First-principles data

HSE run on Rb2Ge2O5 [R-3c, rhombohedral] finished: calculated smallest direct band-gap energy Eg,dir = 5.04 eV
r2SCAN+rVV10 run on chalcopyrite CdSiAs2 [I-42d] finished: calculated smallest direct band-gap energy Eg,dir = 1.15 eV; vs experiment: band gap 1.55 eV (chalcopyrite, at Γ)
r²SCAN run on Li9BN4 [C2/m] finished: calculated smallest direct band-gap energy Eg,dir = 2.13 eV
GGA-PBE run on Sc2O3 [Fddd, orthorhombic] finished: calculated smallest direct band-gap energy Eg,dir = 3.37 eV; vs experiment: Sc2O3 (bixbyite, Ia-3): band gap 6.3 eV
HSE run on Ba3SbI3 [Pm-3m, cubic] finished: calculated smallest direct band-gap energy Eg,dir = 1.39 eV
r²SCAN run on InRhO4H2 [R-3m] finished: calculated smallest direct band-gap energy Eg,dir = 2.35 eV
HSE run on Al2HfS4 [P-3m1, trigonal] finished: calculated smallest direct band-gap energy Eg,dir = 2.05 eV
HSE run on Sr2CdAs2 [Cmc2_1, orthorhombic] finished: calculated smallest direct band-gap energy Eg,dir = 1.19 eV, crystal density = 5.00 g cm⁻³
HSE run on CsNaCd3O4 [Cm] finished: calculated smallest direct band-gap energy Eg,dir = 1.98 eV, crystal density = 5.83 g cm⁻³, energy relative to competing phases = -5 meV/atom
HSE run on Ag2Se [Fd-3m] finished: calculated smallest direct band-gap energy Eg,dir = 3.41 eV; vs experiment: Ag2Se (P212121): band gap 0.2 eV (polycrystal)
HSE run on CsRbTe [P4/nmm] finished: calculated smallest direct band-gap energy Eg,dir = 2.60 eV
HSE run on CuHgPS4 [I-4, tetragonal] finished: calculated smallest direct band-gap energy Eg,dir = 2.63 eV
HSE run on BiOF [Pbcm, orthorhombic] finished: calculated smallest direct band-gap energy Eg,dir = 4.36 eV, crystal density = 8.99 g cm⁻³; vs experiment: BiOF (P4/nmm): band gap 3.4 eV; BiOF (zavaritskite, P4/nmm): density 9.21 g/cm³ (from X-ray cell)
HSEsol run on ordered Ge0.5Si0.5C [I-42d, tetragonal] finished: calculated smallest direct band-gap energy Eg,dir = 2.28 eV, crystal density = 4.75 g cm⁻³, energy relative to competing phases = 175 meV/atom
HSE run on ordered In0.5Ga0.5S [R3m, rhombohedral] finished: calculated smallest direct band-gap energy Eg,dir = 1.94 eV
HSE run on spinel ZnGa2O4 finished: calculated smallest direct band-gap energy Eg,dir = 4.61 eV
HSE run on NaLaMg7As6 [P312, trigonal] finished: calculated smallest direct band-gap energy Eg,dir = 1.49 eV
HSE run on Rb3As7 [R3m, rhombohedral] finished: calculated smallest direct band-gap energy Eg,dir = 1.77 eV
HSE run on NaSiBO4 [I-4, tetragonal] finished: calculated smallest direct band-gap energy Eg,dir = 7.88 eV
r2SCAN+D4 run on Hg3SiO2F6 [P-3m1, trigonal] finished: calculated smallest direct band-gap energy Eg,dir = 2.05 eV
HSE run on La4O4ICl3 [P4mm] finished: calculated smallest direct band-gap energy Eg,dir = 4.82 eV
r2SCANh run on BaCuSeF [P4/nmm] finished: calculated smallest direct band-gap energy Eg,dir = 2.44 eV, crystal density = 6.07 g cm⁻³, energy relative to competing phases = -30 meV/atom; vs experiment: band gap 3.0 eV (298 K, bulk sample, undoped)
HSE run on PbZrO3 [R3c, rhombohedral] finished: calculated smallest direct band-gap energy Eg,dir = 4.07 eV
r2SCAN+rVV10 run on Cs6HgSe4 [P6_3mc, hexagonal] finished: calculated smallest direct band-gap energy Eg,dir = 1.76 eV
GGA-PBEsol run on Zr3GeO8 [I-42m, tetragonal] finished: calculated smallest direct band-gap energy Eg,dir = 4.20 eV
r2SCANh run on wurtzite-derived Mg2SbN3 [Cmc2_1, orthorhombic] finished: calculated smallest direct band-gap energy Eg,dir = 2.70 eV, crystal density = 4.39 g cm⁻³
r²SCAN run on Fe2(NH3)2S3 [R32, rhombohedral] finished: calculated smallest direct band-gap energy Eg,dir = 1.68 eV
HSE run on PbSbO2Br [Cmcm] finished: calculated smallest direct band-gap energy Eg,dir = 2.78 eV; vs experiment: PbSbO2Br (alloy, I4/mmm): band gap 2.67 eV (UV/Vis diffuse reflectance)
HSE run on Sr(SeCN)2 [C2/c] finished: calculated smallest direct band-gap energy Eg,dir = 4.46 eV
r²SCAN run on Na2Ca8O9 [R-3m, rhombohedral] finished: calculated smallest direct band-gap energy Eg,dir = 3.79 eV
HSE run on Li6Zr4S11 [C2/m, monoclinic] finished: calculated smallest direct band-gap energy Eg,dir = 2.16 eV
HSE run on Gd2S3-type Y2O3 finished: calculated smallest direct band-gap energy Eg,dir = 4.28 eV; vs experiment: Y2O3 (Ia-3): band gap 5.6 eV (approximate)